## Ru-Co-Ni-Al compound RuCoNiAl, (100)-oriented slab, about 7 Å thick
PBEsol+DMFT results
electronic specific heat coefficient Cel/T: 37.292 mJ/(mol K²)

## Ti-Ga compound Ti2Ga5 (No. 127)
PBEsol+DMFT results
electronic specific heat coefficient Cel/T: 11.256 mJ/(mol K²)

## CrCo5 (Pm)
PBEsol+DMFT results
electronic specific heat coefficient Cel/T: 46.530 mJ/(mol K²)

## Hf-Mo-Pd compound Hf4MoPd (No. 123)
r²SCAN results
distance to the convex hull: 90 meV atom⁻¹
E_coh: 6.08 eV/atom
D(EF): 1.16 per eV per atom
bare electronic specific heat coefficient γ: 16.38 mJ/(mol K²)
crystal density: 13.18 g/cm³
formation energy with SOC: -0.216 eV/atom

## zirconium zinc tin carbide Zr4ZnSnC2 (No. 187)
r²SCAN results
distance to the convex hull: 69 meV atom⁻¹
E_coh: 6.08 eV/atom
D(EF): 0.48 per eV per atom
bare electronic specific heat coefficient γ: 9.04 mJ/(mol K²)
crystal density: 6.76 g/cm³
formation energy with SOC: -0.739 eV/atom

## tetrataenite (FeNi)
r²SCAN results
volume V at T = 300 K: 11.31 Å³/atom
ρ(300 K): 8.41 g/cm³
B_static: 194 GPa
bulk modulus of elasticity at 0 K: 189 GPa
bulk modulus of elasticity at 300 K: 183 GPa
heat capacity Cp at 300 K: 47.8 J/(mol K)
measured: volume 11.49 Å³/atom (diffraction); FeNi (tetrataenite, P4/mmm): density 8.28 g/cm³

## BSi3Ti5 (No. 193)
r²SCAN results
distance to the convex hull: 33 meV atom⁻¹
E_coh: 5.67 eV/atom
D(EF): 0.70 per eV per atom
bare electronic specific heat coefficient γ: 14.94 mJ/(mol K²)
crystal density: 4.43 g/cm³

## Ca-Pt-Cd compound Ca2Pt2Cd (No. 71)
r²SCAN results
distance to the convex hull: 0.0 meV atom⁻¹
E_coh: 4.21 eV/atom
D(EF): 0.41 per eV per atom
bare electronic specific heat coefficient γ: 4.80 mJ/(mol K²)
crystal density: 8.69 g/cm³
formation energy with SOC: -0.861 eV/atom

## lanthanum palladium aluminum silicide La3PdAl3Si2 (No. 189)
PBEsol+DMFT results
electronic specific heat coefficient Cel/T: 8.559 mJ/(mol K²)

## Ac-Ir-Zn compound AcIrZn (No. 194)
r²SCAN results
distance to the convex hull: 0.0 meV atom⁻¹
E_coh: 4.65 eV/atom
D(EF): 0.56 per eV per atom
bare electronic specific heat coefficient γ: 3.96 mJ/(mol K²)
crystal density: 11.41 g/cm³
formation energy with SOC: -0.602 eV/atom

## Fe-Rh-Al compound FeRh2Al3 (No. 123)
PBEsol+DMFT results
electronic specific heat coefficient Cel/T: 8.490 mJ/(mol K²)

## ScGeNbN4 (P41)
a learned potential, harmonic, on a structure that the potential relaxed and DFT didn't results
ω_upper/ω_lower of the lowest phonon gap (MLIP, 1 if none): 1.06
ZPE (MLIP): 78.1 meV atom⁻¹
vibrational entropy at 298 K by a learned potential: 106.4 J/(mol K)

## As2InLaO8 (No. 82)
r²SCAN results
heat capacity Cv at 50 K: 40 J/(mol K)
heat capacity Cv at 100 K: 98 J/(mol K)
heat capacity Cv at 200 K: 178 J/(mol K)
heat capacity Cv at 298 K: 222 J/(mol K)
heat capacity Cv at 600 K: 274 J/(mol K)
heat capacity Cv at 1000 K: 289 J/(mol K)

## Ag2BeGeS4 (No. 82)
r²SCAN results
vib. entropy (50 K): 40.8 J/(mol K)
vib. entropy (100 K): 93.6 J/(mol K)
vib. entropy (200 K): 182.4 J/(mol K)
vib. entropy (298 K): 248.0 J/(mol K)
vib. entropy (600 K): 377.6 J/(mol K)
vib. entropy (1000 K): 476.8 J/(mol K)

## chalcopyrite As2GeMg
first-order quasi-harmonic phonons in HSE06 (with r2SCAN's k-mesh correction) results
HSE06 direction-averaged linear CTE at 300 K: 5.0 ×10⁻⁶ K⁻¹
mean linear thermal expansion coefficient from 300 to 1000 K calculated with HSE06: 5.7 ×10⁻⁶ K⁻¹
HSE06-calculated mean Grüneisen constant at 300 K: 0.58
HSE06 thermal pressure coefficient at 300 K: 0.89 MPa/K
B_Reuss at 300 K from HSE06: 58.3 GPa
constant-pressure heat capacity Cp at 300 K (HSE06): 92.0 J/(mol K)

## Ti-W-Al compound TiWAl10 (No. 149)
PBEsol+DMFT results
electronic specific heat coefficient Cel/T: 16.10 mJ/(mol K²)

## La-Pt-Ga compound LaPt3Ga5 (No. 62)
r²SCAN results
distance to the convex hull: 0.0 meV atom⁻¹
E_coh: 4.79 eV/atom
D(EF): 0.34 per eV per atom
bare electronic specific heat coefficient γ: 7.20 mJ/(mol K²)
crystal density: 11.13 g/cm³
formation energy with SOC: -0.864 eV/atom

## yttrium cobalt copper germanide Y2CoCuGe4 (No. 38)
r²SCAN results
distance to the convex hull: 22 meV atom⁻¹
E_coh: 4.64 eV/atom
D(EF): 0.35 per eV per atom
bare electronic specific heat coefficient γ: 6.72 mJ/(mol K²)
crystal density: 6.85 g/cm³

## Sc-Rh-Al compound Sc3Rh2Al (No. 123)
PBEsol+DMFT results
electronic specific heat coefficient Cel/T: 7.470 mJ/(mol K²)

## hafnium titanium silicide HfTi2Si2 (No. 127), (100) surface, 6.9 Å film
PBEsol+DMFT results
electronic specific heat coefficient Cel/T: 15.050 mJ/(mol K²)

## WCo2 (Fd-3m)
PBEsol+DMFT results
electronic specific heat coefficient Cel/T: 17.313 mJ/(mol K²)

## AgCo3CuAl3 (P4mm)
PBEsol+DMFT results
electronic specific heat coefficient Cel/T: 100.56 mJ/(mol K²)

## Co63Nb13B24 glass
r²SCAN results
remark: a learned potential made the glass
lattice vibrational entropy at 300 K: 2.96 k_B per atom
vibrational zero-point energy: 50.7 meV atom⁻¹

## Ge2O6Sn (No. 15)
r2SCAN, harmonic results
upper bound over lower bound of the lowest forbidden phonon frequency range (DFT-r2SCAN, 1 if there is none): 1.02
r2SCAN ZPE: 76.4 meV atom⁻¹
vibrational contribution to the entropy at 298 K using the r²SCAN functional: 168.3 J/(mol K)